Computed values

Compound, Space group, Case, Functional, Remark, Result, experiment
BaP₄Te₂, No. 62, -, r²SCAN+rVV10, -, elastic constant (C44) 19.1 GPa; elastic constant (C55) 11.3 GPa; elastic constant (C66) 23.8 GPa, -
La₇AgMn₈O₂₄, No. 221, -, r²SCAN+U, "has imaginary modes; may be too low, without LO-TO splitting", highest phonon frequency 620 cm-1, -
Sc6CO5, C2/m, -, DFT (r2SCAN), -, wavelength (dip in reflectance) 400 nm; reflectance (dip in reflectance) 4 %, -
Cu3Au-type TaIr₃, -, -, MACE-MPA-0 (machine-learned potential), -, shear modulus (Hill average) 222.1 GPa; Young's modulus (Hill average) 560.5 GPa; elastic constant C11 637.5 GPa; elastic constant C12 269.4 GPa; elastic constant C44 251.8 GPa; Poisson's ratio (Hill average) 0.262, -
CsAg₂MnCl₆, No. 2, -, r²SCAN+U+rVV10, -, nearest neighbours (Mn–Cl) 2.50 Å; nearest neighbours (Ag–Cl) 2.55 Å; nearest neighbours (Cs–Cl) 3.44 Å, -
BaCu2O2, I41/amd, +3% biaxial strain in the (110) plane, PET-OMAD-S (machine-learned potential), -, volume 16.5 Å³/atom, unstrained BaCu2O2 (I41/amd): volume 16.48 Å³/atom (diffraction)
Ti2VIn, P4/mmm, -, DFT (r2SCAN), -, reflectance (450 nm) 53 %; reflectance (550 nm) 53 %; reflectance (633 nm) 48 %; reflectance (650 nm) 48 %, -
PdAl₃, No. 62, -, DFT (r2SCAN), -, field gradient Vzz (Pd) 1.44 ×10²¹ V/m²; field gradient's asymmetry (Pd) 0.35; quadrupole coupling size (Pd) 22.9 MHz; highest NQR line (Pd) 6.72 MHz, -
BaCoN₃, No. 12, -, DFT (r2SCAN), -, mean Bader charge (Ba) 1.51 e; mean Bader charge (Co) 0.72 e; mean Bader charge (N) -0.74 e, -
Li3Fe2(PO4)2F2, P-1, -, hybrid DFT (HSE06), -, computed band gap 1.26 eV, -
Ba₃(VO)₂(PO₄)₄, No. 2, "N-on-O substitution (N_O), 2i site at (0.05, 0.48, 0.13), in equilibrium with the host's decomposition products", r²SCAN with HSE06 band edges, -, formation energy with Fermi level in mid gap 4.21 eV, -
CuMg6CoO8, P4/mmm, -, r²SCAN+U, -, magnetisation 0.078 T; spin polarisation at Fermi level -99 %, -
Ba2MgIrO6, Fm-3m, -, hybrid DFT (HSE06), -, computed band gap 1.66 eV, -
C₉H₉NNaO₇PS, No. 2, -, r²SCAN+rVV10, -, mean electron effective mass 4.00 m_e, -
LaYCu₂O₂S₂, No. 99, -, DFT (r2SCAN), -, electron Frohlich coupling 1.29; electron polaron binding 53 meV; electron polaron mass 0.53 m_e; hole Frohlich coupling 2.20; hole polaron binding 92 meV; hole polaron mass 1.8 m_e, -
Ca₅In₃, No. 140, -, DFT (r2SCAN), -, resistivity times mean free path along worst axis 36.0 ×10⁻¹⁶ Ω m²; spin polarisation of current -17 %, -